Computed values

compound, symmetry, theory, result, measured
RbMnPuS3, Cmcm, HSE06, "calculated smallest direct band-gap energy Eg,dir 2.32 eV", -
Rb13Fe17O32, P1, r2SCAN+U, "calculated smallest direct band-gap energy Eg,dir 0.13 eV", -
Ca6MnO8, Fm-3m, HSE06, "calculated smallest direct band-gap energy Eg,dir 3.84 eV", -
Mg4TeSe3, P-43m, r2SCAN+rVV10, "calculated smallest direct band-gap energy Eg,dir 2.66 eV", -
C15H15FN2O2, P-1, HSE06, "calculated smallest direct band-gap energy Eg,dir 4.34 eV; calculated band gap including spin-orbit coupling 4.32 eV", -
ZrP2O7, Pnnm, HSE06, "calculated smallest direct band-gap energy Eg,dir 6.11 eV; calculated band gap including spin-orbit coupling 6.11 eV; volumetric mass density 2.82 g/cc; formation energy ΔEcp relative to the most competing phases 14 meV/atom", ZrP2O7 (Pa-3): density 3.195 g/cm³ (X-ray)
samsonite (Ag4MnSb2S6), -, HSE06, "calculated smallest direct band-gap energy Eg,dir 2.20 eV; calculated band gap including spin-orbit coupling 2.09 eV", -
Fr2KCeF6, Fm-3m, HSE06, "calculated smallest direct band-gap energy Eg,dir 3.40 eV", -
RbNa2UBr6, R3, HSE06, "calculated smallest direct band-gap energy Eg,dir 3.14 eV", -
Na3NbO4, P2/c, HSE06, "calculated smallest direct band-gap energy Eg,dir 5.62 eV; calculated band gap including spin-orbit coupling 5.56 eV", -
Ba2ZnS3, Pnma, HSE06, "calculated smallest direct band-gap energy Eg,dir 2.99 eV; calculated band gap including spin-orbit coupling 2.96 eV", "band gap 3.18 eV (powder, optical absorption spectrum)"
RaLa2FeS5, I4/mcm, HSE06, "calculated smallest direct band-gap energy Eg,dir 1.58 eV; calculated band gap including spin-orbit coupling 1.44 eV", -
BaAgZrF7, Pnma, r²SCAN, "calculated smallest direct band-gap energy Eg,dir 4.04 eV", -
NbP2Se6, P1, HSE06, "calculated smallest direct band-gap energy Eg,dir 1.17 eV", -
Cd2ZnSe3, Imm2, HSE06, "calculated smallest direct band-gap energy Eg,dir 1.71 eV", "Cd2ZnSe3 (alloy, P63mc): band gap 1.99 eV (295 K, photoluminescence)"
AlSiS3, C2/m, r²SCAN, "calculated smallest direct band-gap energy Eg,dir 3.18 eV", -